Formula & Space group & Case & Theory & Remark & Result & expt. \\
\hline
scheelite-type LuVO4 & I4_1/a & 10 GPa & HSE06 & - & min. optical phonon freq. at Γ (imag. as negative) 121.7 cm^-1 & - \\
CsRb2AgF6 & P2_1/c & - & r²SCAN & - & largest sphere-integrated spin magnetic moment 0.96 μB; altermagnetic stabilisation energy, min E_other − min EAM -1.8 meV per magnetic atom & - \\
amorphous Te0.44S0.32Ge0.24 & - & - & r2SCAN+rVV10 & a learned potential made the glass; the alloy has partly unmixed & mass per unit volume 4.39 g/cm³ & - \\
ordered Ga0.25Al0.75As & P-43m & - & r²SCAN & - & modulus of rigidity 45.5 GPa; elastic modulus 113 GPa; Poisson's ratio ν 0.25; theoretical density 4.09 g/cm³; K 74.9 GPa; universal anisotropy index A^U 0.49 & - \\
cubic Pd16S7(110)/tin selenide (010) (Cmcm) stack & - & - & r2SCAN+rVV10 & - & shortest film–substrate distance 2.45 Å; interface dipole (ID) 0.969 eV & - \\
garnet Y3Al5O12 & - & Ni_i diffusion, doubly positive, unpaired electrons: 2 & RPA+ on HSE06's orbitals & this method missed its lab check & E_mig for diffusion in three dimensions 0.85 eV & - \\
YRu2Zn2C & P4/mmm & In_Zn, dopant: In, 12.5% & MVS & - & mean density of states in a window of roughly ±0.4 eV centred on EF 0.441 states/eV per atom & - \\
KLaP2S6 & P2_1/c & - & r²SCAN & - & average volume per atom 24.8 Å3/atom & volume 24.10 Å³/atom (169 K, diffraction) \\